K2PtC2 (P-3m1, trigonal)
functional: GGA-PBEsol
S(298.15 K): 165.70 J/(mol K)

rock-salt SrTe
functional: DFT-LDA
directionally averaged linear coefficient of thermal expansion (CTE) at 300 K: 14.16 10⁻⁶/K
mean Gruneisen parameter ⟨γ⟩ (300 K): 1.434
constant-pressure heat capacity (Cp) at 300 K: 49.74 J/(mol K)
S(298.15 K): 89.56 J/(mol K)

zinc-blende InSb (F-43m)
functional: GGA-PBEsol
directionally averaged linear coefficient of thermal expansion (CTE) at 300 K: 5.352 10⁻⁶/K
mean Gruneisen parameter ⟨γ⟩ (300 K): 0.591
constant-pressure heat capacity (Cp) at 300 K: 48.50 J/(mol K)
S(298.15 K): 88.80 J/(mol K)
measured: linear thermal expansion coefficient 5.04 10⁻⁶/K (300 K, handbook value), Grüneisen parameter 0.8, heat capacity 11.673 cal/(mol K) (298 K), standard entropy 86.2 J/(mol K) (298.15 K)

WOCl3 (P-1, triclinic)
functional: r2SCAN+rVV10, harmonic
ratio of the frequencies just above and just below the lowest phonon gap in r2SCAN (1 for a gapless spectrum): 1.1
zero-point energy (r2SCAN): 47.2 meV/atom
lattice vibrational entropy (r2SCAN, T = 298 K): 146.5 J/(mol K)

NiRuAl2 (Fm-3m, cubic)
functional: GGA-PBE
directionally averaged linear coefficient of thermal expansion (CTE) at 300 K: 9.885 10⁻⁶/K
mean Gruneisen parameter ⟨γ⟩ (300 K): 1.844
constant-pressure heat capacity (Cp) at 300 K: 91.36 J/(mol K)
S(298.15 K): 100.68 J/(mol K)

FeAsS (P21/c, monoclinic)
functional: GGA-PBEsol
lowest q = 0 optical phonon frequency ν_opt (minus sign if imaginary): 142.8 1/cm
directionally averaged linear coefficient of thermal expansion (CTE) at 300 K: 7.145 10⁻⁶/K
mean Gruneisen parameter ⟨γ⟩ (300 K): 1.398
constant-pressure heat capacity (Cp) at 300 K: 63.78 J/(mol K)
S(298.15 K): 61.14 J/(mol K)
measured: linear thermal expansion coefficient 10.3 10⁻⁶/K (300 to 673 K, in situ synchrotron X-ray diffraction), heat capacity 68.43 J/(mol K) (298.15 K, calorimetry from 5 K to above 600 K), standard entropy 68.5 J/(mol K) (arsenopyrite, 298 K)

ScZr (C2/m, monoclinic)
functional: PBEsol, quasi-harmonic to first order, at constant pressure
Cp at 300 K (PBEsol): 49.6 J/(mol K)

CsAsF6 (R-3, rhombohedral), temperature: 300
functional: PET-MAD, anharmonic (SCPH), at 300 K, on a structure that the potential relaxed and DFT didn't
MLIP-based SCPH volume V at T = 300 K: 17.60 Å^3/atom
S_vib (300 K, SCPH, MLIP): 224.0 J/(mol K)

Li2PdCuH6 (Fm-3m, cubic)
functional: PET-MAD, harmonic (on a structure that the potential relaxed and DFT didn't)
MLIP ratio of the top to the bottom of the first phonon gap (1 if gapless): 1.08
zero-point vibrational energy (ZPVE) from a machine-learning interatomic potential: 116.4 meV/atom
vibrational contribution to the entropy at T = 298 K (ML potential): 160 J/(mol K)
harmonic heat capacity at 298 K by a learned potential: 146 J/(mol K)

Zr5Os3H (P63/mcm, hexagonal)
functional: a learned potential, quasi-harmonic to first order, at constant pressure, on a structure that the potential relaxed and DFT didn't
constant-pressure heat capacity at 300 K from a machine-learning potential: 205.2 J/(mol K)

Zr5Si3C (P63/mcm, hexagonal)
functional: a learned potential, quasi-harmonic to first order, at constant pressure, on a structure that the potential relaxed and DFT didn't
constant-pressure heat capacity at 300 K from a machine-learning potential: 198.0 J/(mol K)

KGa2 (Imma, orthorhombic)
functional: PBEsol, harmonic
top-to-bottom frequency ratio of the lowest-lying gap in the PBEsol phonon spectrum (1 when there is no gap): 1
phonon zero-point energy (ZPE) with the PBEsol functional: 21.3 meV/atom
phonon entropy at 298 K calculated with the PBEsol functional: 126.0 J/(mol K)

Hf3NbB8 (P6/mmm)
functional: GGA-PBEsol
directionally averaged linear coefficient of thermal expansion (CTE) at 300 K: 5.038 10⁻⁶/K
mean Gruneisen parameter ⟨γ⟩ (300 K): 1.478
constant-pressure heat capacity (Cp) at 300 K: 194.2 J/(mol K)
S(298.15 K): 164.4 J/(mol K)

Bi3O4Br (P4/mmm)
functional: r2SCAN+rVV10, harmonic
ratio of the frequencies just above and just below the lowest phonon gap in r2SCAN (1 for a gapless spectrum): 1
zero-point energy (r2SCAN): 41.4 meV/atom
lattice vibrational entropy (r2SCAN, T = 298 K): 252.0 J/(mol K)
lattice specific heat at 298 K in the harmonic approximation (r2SCAN): 176.0 J/(mol K)

half-Heusler HfPdSn
functional: GGA-PBEsol
lowest q = 0 optical phonon frequency ν_opt (minus sign if imaginary): 153.0 1/cm
directionally averaged linear coefficient of thermal expansion (CTE) at 300 K: 7.639 10⁻⁶/K
mean Gruneisen parameter ⟨γ⟩ (300 K): 1.648
constant-pressure heat capacity (Cp) at 300 K: 72.54 J/(mol K)
S(298.15 K): 108.90 J/(mol K)

Li7Si2 (P-3m1, trigonal)
functional: PBEsol, harmonic
top-to-bottom frequency ratio of the lowest-lying gap in the PBEsol phonon spectrum (1 when there is no gap): 1
phonon zero-point energy (ZPE) with the PBEsol functional: 53.9 meV/atom
phonon entropy at 298 K calculated with the PBEsol functional: 189.0 J/(mol K)
harmonic Cv(298 K) from PBEsol: 188.1 J/(mol K)

TiNi2Sn (Fm-3m, cubic), pressurized to 8 GPa
functional: GGA-PBEsol
lowest q = 0 optical phonon frequency ν_opt (minus sign if imaginary): 135.1 1/cm
directionally averaged linear coefficient of thermal expansion (CTE) at 300 K: 12.42 10⁻⁶/K
mean Gruneisen parameter ⟨γ⟩ (300 K): 2.611
constant-pressure heat capacity (Cp) at 300 K: 98.20 J/(mol K)
S(298.15 K): 139.84 J/(mol K)
measured: TiNi2Sn (cubic full Heusler, Fm-3m) at ambient pressure: linear thermal expansion coefficient 13.3 10⁻⁶/K (295 K, dilatometry)

CsMgScTe3 (Cmcm), element: Cs
functional: a learned potential, harmonic, on a structure that the potential relaxed and DFT didn't
MLIP ratio of the top to the bottom of the first phonon gap (1 if gapless): 1.06
zero-point vibrational energy (ZPVE) from a machine-learning interatomic potential: 23.4 meV/atom
vibrational contribution to the entropy at T = 298 K (ML potential): 258.6 J/(mol K)
average vibrational frequency of Cs from a machine-learning potential: 54 1/cm
single-axis rms vibrational amplitude of cesium at 298 K with a machine learning interatomic potential: 0.158 angstrom

Ca3Ag3Sb2P (P-62m, hexagonal)
functional: PET-OMAD, quasi-harmonic to first order, at constant pressure (on a structure that the potential relaxed and DFT didn't)
constant-pressure heat capacity at 300 K from a machine-learning potential: 226.8 J/(mol K)

Al(OH)F2·H2O (Cmc21, orthorhombic)
functional: r2SCAN+rVV10, harmonic, at constant volume
lattice specific heat at 298 K in the harmonic approximation (r2SCAN): 101.6 J/(mol K)

zinc-blende AlP
functional: PET-OMAD-S (machine-learned potential)
directionally averaged linear coefficient of thermal expansion (CTE) at 300 K: 2.857 10⁻⁶/K
mean Gruneisen parameter ⟨γ⟩ (300 K): 0.423
constant-pressure heat capacity (Cp) at 300 K: 41.48 J/(mol K)
S(298.15 K): 43.00 J/(mol K)
measured: linear thermal expansion coefficient 4.5 10⁻⁶/K (zinc blende), heat capacity 42.14 J/(mol K) (300 K, handbook value), standard entropy 47.3 J/(mol K) (zincblende, 298.15 K)

SrS3 (P-421m, tetragonal)
functional: PBEsol, harmonic
top-to-bottom frequency ratio of the lowest-lying gap in the PBEsol phonon spectrum (1 when there is no gap): 1.69
phonon zero-point energy (ZPE) with the PBEsol functional: 36.5 meV/atom
phonon entropy at 298 K calculated with the PBEsol functional: 128.0 J/(mol K)
harmonic Cv(298 K) from PBEsol: 90.8 J/(mol K)

MoO3 (Ama2, orthorhombic)
functional: a learned potential, harmonic, on a structure that the potential relaxed and DFT didn't
MLIP ratio of the top to the bottom of the first phonon gap (1 if gapless): 1
zero-point vibrational energy (ZPVE) from a machine-learning interatomic potential: 77.2 meV/atom
vibrational contribution to the entropy at T = 298 K (ML potential): 74.0 J/(mol K)
measured: MoO3 (orthorhombic, Pnma): standard entropy 77.7 J/(mol K) (298 K)

SrRhO3 (Pnma, orthorhombic), double counting: following, kelvin: 600
functional: PBEsol+DMFT at 600 K
percentage of magnetic-ion-derived states at the poorer edge of the DMFT gap Eg, reported as 0 if Eg is zero or set by a wide band: 0.0 %
electronic heat capacity coefficient by DMFT: 24.5 mJ/(mol K²)

NbTaMo2 (Fm-3m)
functional: GGA-PBEsol
lowest q = 0 optical phonon frequency ν_opt (minus sign if imaginary): 188.7 1/cm
directionally averaged linear coefficient of thermal expansion (CTE) at 300 K: 5.481 10⁻⁶/K
mean Gruneisen parameter ⟨γ⟩ (300 K): 1.649
constant-pressure heat capacity (Cp) at 300 K: 95.80 J/(mol K)
S(298.15 K): 121.68 J/(mol K)

NaYPt2P2 (P63/mmc, hexagonal)
functional: a learned potential, harmonic, on a structure that the potential relaxed and DFT didn't
MLIP ratio of the top to the bottom of the first phonon gap (1 if gapless): 1.8
zero-point vibrational energy (ZPVE) from a machine-learning interatomic potential: 31.4 meV/atom
vibrational contribution to the entropy at T = 298 K (ML potential): 215.4 J/(mol K)

Heusler HfCu2Al (Fm-3m, cubic)
functional: PET-OMAD-S (machine-learned potential)
lowest q = 0 optical phonon frequency ν_opt (minus sign if imaginary): 132.2 1/cm
directionally averaged linear coefficient of thermal expansion (CTE) at 300 K: 12.48 10⁻⁶/K
mean Gruneisen parameter ⟨γ⟩ (300 K): 1.848
constant-pressure heat capacity (Cp) at 300 K: 96.08 J/(mol K)
S(298.15 K): 140.24 J/(mol K)

HfTa2C3 (I4/mmm, tetragonal)
functional: GGA-PBEsol
lowest q = 0 optical phonon frequency ν_opt (minus sign if imaginary): 138.7 1/cm
directionally averaged linear coefficient of thermal expansion (CTE) at 300 K: 5.693 10⁻⁶/K
mean Gruneisen parameter ⟨γ⟩ (300 K): 1.968
constant-pressure heat capacity (Cp) at 300 K: 113.04 J/(mol K)
S(298.15 K): 125.94 J/(mol K)

Si (P2/m, monoclinic)
functional: PBEsol, quasi-harmonic to first order, at constant pressure
Cp at 300 K (PBEsol): 20.2 J/(mol K)
measured: Si (diamond cubic, Fd-3m): heat capacity 19 J/(mol K) (298 K)

Cd2Pb3 (I4/mmm)
functional: a learned potential, harmonic, on a structure that the potential relaxed and DFT didn't
MLIP ratio of the top to the bottom of the first phonon gap (1 if gapless): 1
zero-point vibrational energy (ZPVE) from a machine-learning interatomic potential: 10.3 meV/atom
vibrational contribution to the entropy at T = 298 K (ML potential): 306.5 J/(mol K)

YCI (C2/m, monoclinic)
functional: PET-MAD, harmonic (on a structure that the potential relaxed and DFT didn't)
MLIP ratio of the top to the bottom of the first phonon gap (1 if gapless): 1.45
zero-point vibrational energy (ZPVE) from a machine-learning interatomic potential: 48.7 meV/atom
vibrational contribution to the entropy at T = 298 K (ML potential): 97.2 J/(mol K)
harmonic heat capacity at 298 K by a learned potential: 64.2 J/(mol K)

ThRu4Sb12 (Im-3, cubic)
functional: PBEsol, quasi-harmonic to first order, at constant pressure, with the electrons' part, if any
Cp at 300 K (PBEsol): 410 J/(mol K)